DFT results

formula, symmetry, case, measured, method, remark, result
BBrH₄In₂, R3m, -, -, r2SCAN, -, calculated band-gap energy 2.3 eV
AlInN₂, P3m1, "Mg on the Al site (site 1 of 3), sublattice concentration 1/9", -, LDA, doubtful, total magnetic moment per cell 0.000 μB; maximum spin magnetic moment on a single atom 0.000 μB
O1-CoO2, P-3m1, "sheet, 1 layer", -, rev-vdW-DF2, -, cleavage energy 0.4 J/m2
GaSe, -, two-dimensional crystal, -, r2SCAN, -, electron band mass 0.17 m0
NiSSe, Pc, -, -, r2SCAN+rVV10, -, crystal density 5.32 g/cc; energy relative to competing phases 113 meV atom⁻¹; E_coh per atom 3.85 eV/atom
B₅MgY₃, R3̄m, -, -, r2SCAN, -, bulk modulus B_0 107 GPa
cubic perovskite BaF₃Li, -, under 6 GPa pressure, -, PBEsol, without LO-TO splitting, highest optical phonon frequency at Γ 455 cm-1
MAX-phase InNZr₂, -, -, -, PBEsol, -, electron-phonon resistivity at 300 K 29 uOhm cm
CsF₃Sr, Pnma, -, -, r2SCAN+rVV10, -, net spin moment 0.0 μ_B/atom
Hf3TiN4, Pm-3m, -, -, PBEsol, -, "speed of sound (longitudinal, polycrystalline) 6.588 km/s; v_t (polycrystal) 3.816 km/s; Debye temperature from elastic constants 568.6 K"
Al, -, -, bulk modulus = 75.2 GPa (isothermal), PBEsol, -, bulk modulus B_0 83 GPa
kagome FeGe, -, -, "FeGe (cubic B20, P213): saturation moment per atom = 0.5 μB", r2SCAN, the magnetic order is undecided, net spin moment 0.0 μ_B/atom
face-centered cubic Hf, -, -, Hf (P63/mmc): bulk modulus = 109 GPa, PET-OMAD-S (machine-learned potential), -, bulk modulus B_0 110 GPa
inverse perovskite Eu₃OSn, -, -, -, r2SCAN+rVV10, -, ΔH_f -1.8 eV/atom
Ca₂F₆Ra, Immm, -, -, "HSE06, of the electrons alone, at long wavelengths", -, optical birefringence 0.004; refractive index (RI) 1.476
ClHSr, P4/nmm, -, volume = 19.55 Å³/atom (diffraction), PET-OMAD-S (machine-learned potential), -, average volume per atom 19 A^3/atom